Computed values

compound & space group & case & functional & volume [Å^3/atom] & experiment \\
\hline
wurtzite zinc oxide & No. 186 & P = 2.5 GPa & PET-MAD-S 1.6+D3(BJ) (machine-learned potential) & 11 & ZnO (P63mc) at ambient pressure: volume 11.80 Å³/atom (diffraction) \\
HfSiC2 & No. 115 & uniaxial strain ε = -2% along [100] & LDA & 13 & - \\
Mn2Cr(PO4)2 & No. 14 & - & r²SCAN+U & 12 & - \\
hexagonal rhenium diboride & - & uniaxial strain ε = -1% along [0001] & PBEsol & 9 & unstrained ReB2 (P63/mmc): volume 9.08 Å³/atom (diffraction) \\
MnTi3N4 & No. 139 & - & r2SCAN & 9 & - \\
sphalerite (zinc sulfide) & - & uniaxial strain ε = -0.5% along [111] & PBEsol & 19 & unstrained ZnS (F-43m): volume 19.78 Å³/atom (diffraction) \\
InAlN2 & No. 160 & (0001)-plane biaxial strain: -0.5% & PBEsol & 13 & - \\
Mo2Al3Si & C2 & - & r2SCAN & 15 & - \\
Rb4Ta3SbO12 & Pm & - & r2SCAN & 13 & - \\
fcc calcium & No. 225 & (111)-plane biaxial strain: -1% & MEAM (force field) & 43 & unstrained Ca (Fm-3m): volume 43.63 Å³/atom (299 K, diffraction) \\
KLi5Sn2 & R-3m & - & r2SCAN & 23 & - \\
D022 titanium trialuminide & - & uniaxial strain ε = +1.6% along [001] & PBE & 16 & - \\
Zr2Cu & No. 189 & - & r2SCAN & 19 & Zr2Cu (I4/mmm): volume 19.33 Å³/atom (diffraction) \\
TiMoC & No. 156 & - & r2SCAN & 13 & - \\
EuFe4Al8 & No. 139 & - & r2SCAN & 15 & - \\
strontium trisulfide & No. 41 & - & r2SCAN & 25 & - \\
zinc silicon nitride & No. 160 & (0001)-plane biaxial strain: -3% & PBEsol & 10 & - \\
U2Co2Al & No. 127 & - & r2SCAN & 17 & - \\
K & Im-3m & at 2 GPa & PET-MAD-S 1.6 (machine-learned potential) & 54 & K (Im-3m) at ambient pressure: volume 71.77 Å³/atom (66 K, diffraction) \\
Li2CaSbH & No. 123 & - & HSE06 & 18 & - \\
Ba6Pb2O & No. 128 & - & r²SCAN+rVV10 & 39 & - \\
CuZn2AlS4 & No. 82 & - & r2SCAN & 19 & - \\
beta-silicon carbide & - & (001)-plane biaxial strain: -0.5% & GFN1-xTB (tight binding) & 11 & unstrained SiC (F-43m): volume 10.35 Å³/atom (diffraction) \\
Rb5GaSe4 & Cmc21 & no spin & PBE & 41 & - \\